DFT results

Task: estimate the HSE06 result for MgBeS2 [P-4m2].
Answer: calculated energy gap 4.2 eV

Task: estimate the r2SCAN result for Sb2O5 [Fdd2] (+2% (001) biaxial strain).
Answer: calculated energy gap 1.5 eV
When Sb2O5 (phase not stated) is measured, the band gap is 3.0 eV (anodic passive film on the metal).

Q: What does HSE06 give for Ag2TeO3 [C2/m]?
A: The calculated energy gap is 3.1 eV.

Q: What does G0W0 from r2SCAN give for CoTiO3 [R-3] (using the r2SCAN+U-optimized structure)?
A: The calculated energy gap is 2.5 eV.
In experiments on CoTiO3 (R-3), the band gap is 2.2 eV.

Task: estimate the r2SCAN result for CeCuIn [P-62m].
Answer: calculated energy gap 0.0 eV

Task: estimate the PBEsol result for Sn2BiSbSe2S3 [Cm].
Answer: calculated energy gap 0.0 eV

Task: estimate the r2SCAN+rVV10 result for Gd(OH)2Br [P2_1/m].
Answer: calculated energy gap 3.9 eV

Q: What does HISS give for orthorhombic WP2?
A: The calculated energy gap is 0.0 eV.
In experiments on it, the band gap is 0 eV (a metal, no gap).

Task: estimate the HSE06 result for Sr2AgAuP2 [P-6m2].
Answer: calculated energy gap 0.0 eV

Task: estimate the r2SCAN+U result for Rb2GaPuBr6 [P21/c].
Answer: calculated energy gap 1.9 eV

Q: What does HSE06 give for KTlGeCl6 [F-43m]?
A: The calculated energy gap is 3.5 eV.

Q: What does r2SCAN give for Ag2MgSiTe4 [Pnma]?
A: The calculated energy gap is 0.8 eV.

Q: What does N12 give for ordered Ga0.4Al0.6P [Cm] (ε = +1.5% along [100], all other strain components zero)?
A: The calculated energy gap is 1.8 eV.

Task: estimate the HSE06 result for Na4Y3UTe8 [R-3m].
Answer: calculated energy gap 1.3 eV

Task: estimate the HSE06 result for SrCaCuAs2 [Cmc2_1].
Answer: calculated energy gap 0.0 eV

Task: estimate the HSE06 result for BaTaO3 [Cmmm] (with the lattice vectors of SrTaO3).
Answer: calculated energy gap 0.0 eV

Task: estimate the HSE06 result for Li3LaAs2 [P-3m1].
Answer: calculated energy gap 0.8 eV

Q: What does GW (G0W0 from r2SCAN) give for InGa5ScN7 [R3m]?
A: The calculated energy gap is 2.0 eV.

Q: What does HSEsol give for CaAg2SnSe4 [I-42m]?
A: The calculated energy gap is 1.4 eV.

Task: estimate the HSE06 result for open-framework Si (Si24).
Answer: calculated energy gap 1.5 eV
Experiment gives it a band gap of 1.3 eV (Si24, orthorhombic, direct, approximate value).

Q: What does HSE06 give for Li2MgPuSe4 [P2/m]?
A: The calculated energy gap is 1.2 eV.

Task: estimate the LDA result for ordered Co3PdSi0.5Ge1.5 [P3m1] (with the lattice vectors of Co6Ni2SiGe3).
Answer: calculated energy gap 0.0 eV

Q: What does HSE06 give for La4Zn3W3O18 [C2]?
A: The calculated energy gap is 4.3 eV.

Task: estimate the DD-r2SCANH with spin-orbit coupling result for KAuH3 [P4/mbm].
Answer: calculated energy gap 1.8 eV

Task: estimate the HSE06 result for Li4Sc3NpTe8 [R-3m].
Answer: calculated energy gap 0.9 eV

Task: estimate the DD-RSH-CAM with spin-orbit coupling result for NbO(PO4) [P-1].
Answer: calculated energy gap 6.3 eV

Q: What does SOGGA11-X give for Ba2InO3Br [P4/nmm] (+2% (001) biaxial strain)?
A: The calculated energy gap is 5.1 eV.

Task: estimate the r2SCAN+rVV10 result for C12H24Br2N6S3Zn [R3].
Answer: calculated energy gap 4.4 eV

Q: What does r2SCAN give for WGeO4 [P-421m] (remark: doubtful: the gap is so narrow that the bands may be crossed or inverted)?
A: The calculated energy gap is 0.1 eV.

Task: estimate the HSE06 result for KAgPu2Cl8 [P2/m].
Answer: calculated energy gap 3.5 eV

Q: What does r2SCAN+U give for K4Cu6O5 [P-62c]?
A: The calculated energy gap is 1.7 eV.

Task: estimate the HSE06 result for a slab model of the (10-11) surface of AuAg4 (t_film ≈ 10 Å, surface ∥ parent {733}_cubic, outermost Ag → Cu).
Answer: calculated energy gap 0.0 eV